Computed values

PET-MAD, by thermodynamic integration gives OsAl3 (space group P6_3/mmc, No. 194) a melting temperature T_m calculated with a foundation potential of 2126 K, a heat of fusion by a universal potential of 104.4 kJ/mol and a volume change on melting (universal potential) of 3.7 %.
PBEsol predicts that MgZn2Te3 (space group I-4m2, No. 119) has a minimum optical phonon frequency ω_min at the Γ point (imaginary modes negative) of 44.09 cm^-1, a linear CTE α_avg (300 K) of 6.880 10⁻⁶/K, an average Grüneisen parameter at 300 K of 0.695, a C_p at 300 K of 143.70 J/(mol K) and a S(298.15 K) of 242.58 J/(mol K).
PBEsol+DMFT at 600 K, paramagnetic predicts that cubic monostrontium ruthenate (space group Pm-3m, No. 221) (double counting: following, kelvin: 600) has a charge gap of the paramagnetic DMFT solution of 0.0 eV, a DMFT mass renormalization of 2.3, a Sommerfeld constant per formula unit calculated within DMFT of 38.8 mJ/(mol K²), a max. long-lived local moment m_z (DMFT, PM phase) of 1.1 μB and a maximum instantaneous local moment along a single axis (DMFT) of 1.79 μB. In the lab, SrRuO3 (Pnma) shows a Sommerfeld coefficient of 30 mJ/(mol K²) (from 1 to 7 K, by relaxation calorimetry, on a polycrystal). In the lab, SrRuO3 (phase not stated) shows a band gap of 0 eV (metallic, no gap).
r²SCAN+rVV10, harmonic gives KAlSiO4 (space group R-3m, No. 166) a first phonon band gap edge ratio from r2SCAN (upper/lower, 1 when there is no gap) of 1.18, a ZPVE (r²SCAN) of 86.2 meV atom⁻¹ and an entropy of lattice vibrations at 298 K at the r2SCAN level of 122.5 J/(mol K). Experimentally, K2Al2Si2O8 (phase not stated) has a standard entropy of 266.1 J/(mol K) (298 K).
PBEsol, harmonic predicts that Li2CuSb (space group F-43m, No. 216) (element: Sb) has a ratio of upper to lower edge frequency of the lowest phonon band gap (PBEsol, 1 if no gap) of 1.55, an E_ZPE from PBEsol phonons of 39.3 meV atom⁻¹, a PBEsol vibrational entropy S_vib at 298 K of 121.6 J/(mol K), a harmonic C_v(298 K) from PBEsol of 89.6 J/(mol K), a Sb-projected mean phonon frequency from PBEsol of 114 cm^-1 and a PBEsol rms displacement of Sb along one axis at 298 K of 0.094 Å.
PBEsol predicts that wurtzite cadmium(II) selenide (CdSe) (space group P6_3mc, No. 186) (pressure: 1 GPa) has a minimum optical phonon frequency ω_min at the Γ point (imaginary modes negative) of 26.74 cm^-1, a linear CTE α_avg (300 K) of 1.683 10⁻⁶/K, an average Grüneisen parameter at 300 K of 0.200, a C_p at 300 K of 48.04 J/(mol K) and a S(298.15 K) of 86.30 J/(mol K). Experimentally, CdSe (P63mc) at ambient pressure has a linear thermal expansion coefficient of 3.8 10⁻⁶/K (300 K). Experimentally, CdSe (wurtzite, P63mc) at ambient pressure has a heat capacity of 49.6 J/(mol K) (298 K). Experimentally, CdSe (α, P63mc) at ambient pressure has a standard entropy of 86.76 J/(mol K) (298.15 K, low-temperature calorimetry).
PBE gives AlB2-type titanium diboride (TiB2) a linear CTE α_avg (300 K) of 4.970 10⁻⁶/K, an average Grüneisen parameter at 300 K of 1.303, a C_p at 300 K of 44.55 J/(mol K) and a S(298.15 K) of 27.927 J/(mol K). When TiB2 (P6/mmm) is measured, the linear thermal expansion coefficient is 7.8 10⁻⁶/K (mean coefficient), the heat capacity is 10.58 cal/(mol K) (298 K) and the standard entropy is 6.808 cal/(mol K) (298 K).
PBE gives molybdenum (Mo) (space group Im-3m, No. 229) (pressure: 5 GPa) a linear CTE α_avg (300 K) of 4.869 10⁻⁶/K, an average Grüneisen parameter at 300 K of 1.628, a C_p at 300 K of 23.81 J/(mol K) and a S(298.15 K) of 28.83 J/(mol K). Experimentally, Mo (Im-3m) at ambient pressure has a linear thermal expansion coefficient of 4.9 10⁻⁶/K (fibre) and a standard entropy of 6.83 cal/(mol K) (298 K, low-temperature calorimetry). Experimentally, Mo (bcc, Im-3m) at ambient pressure has a Grüneisen parameter of 1.57 (298 K, from expansion, compressibility and heat capacity) and a heat capacity of 24 J/(mol K) (293 K).